According to HSE06 hybrid DFT, Zr4C2TeSe (space group P-6m2, hexagonal) has a formation energy of -1.25 eV per atom.
At the HSE06 hybrid DFT level, CdPb5Te6 (space group P-3m1, trigonal) (at 2 GPa) shows a volume of 32.0 Å³ per atom.
According to r2SCAN+rVV10, UOIBr (space group Pc, monoclinic) has a hole mass within layers of 12 m_e, a hole density of states mass of 8.6 m_e, an effective density of valence states at 300 K of 6.4e+20 per cm³, a distance to the next valence band of its spin of 0.00 eV and a distance to the valence top of the other spin of 0.41 eV.
According to DFT (PBEsol), ordered Cs1.5Na0.5S (space group P-4m2, tetragonal) has a hole mass (harmonic mean over directions) of 1.958 m_e.
According to PBE0, orthorhombic perovskite strontium plumbate has a calculated band gap of 2.08 eV. As measured, SrPbO3 (Pnma) has a band gap of 1.76 eV (optical).
According to r2SCAN meta-GGA, Ca2Sr2Ba3 (space group C2/m, monoclinic) has an electrons per atom (filled shells, Ba 5p) of 6.0 and a band centre from the Fermi level (filled shells, Ba 5p) of -14.62 eV.
According to r2SCAN+rVV10, Amm2 BaTiO3(100) on P63/mmc WSe2(0001) has a work of separation of 0.51 J/m² and a shortest distance across of 2.97 Å.
At the r2SCAN meta-GGA level, Fe12SrB6 (space group R-3m, rhombohedral) shows a formation energy of -0.11 eV per atom.
At the r2SCAN meta-GGA level, CuPt2YSi2 (space group P-3m1, trigonal) shows a states at Fermi level with spin-orbit coupling of 0.45 per eV per atom and a cohesive energy with spin-orbit coupling of 5.48 eV/atom.
At the the study of a defect in DD-RSH-CAM (with r2SCAN+rVV10's lattice and size correction) level, the point defect H_i in Al2Sr3As4 (space group C2/c, monoclinic) shows a defect's donor level by DD-RSH-CAM, below the conduction-band bottom of 1.28 eV, a defect's acceptor level by DD-RSH-CAM, above the valence-band top of 0.64 eV, a defect's deepest level by DD-RSH-CAM, from the nearer band edge of 0.64 eV and a formation energy of interstitial H⁺ at the valence-band top, from H2 gas, by DD-RSH-CAM of 0.72 eV.
At the HSE06 hybrid DFT level, a neutral Au vacancy (site 7 of 7) in MnAu14Ge (space group Amm2) (32-atom cell) shows a density of states within about 0.4 eV of the Fermi level of 0.292 states/eV per atom, a spin polarisation near the Fermi level of -3.62 %, a net spin moment of the cell of 8.983 μB and a largest spin moment on one atom of 4.556 μB.
According to r2SCAN + spin-orbit coupling, chromium(II,III) oxide (space group I41/amd, tetragonal) has a magnetic anisotropy constant of 0.86 MJ/m³ and a magnetic anisotropy energy of 0.13 meV per magnetic atom.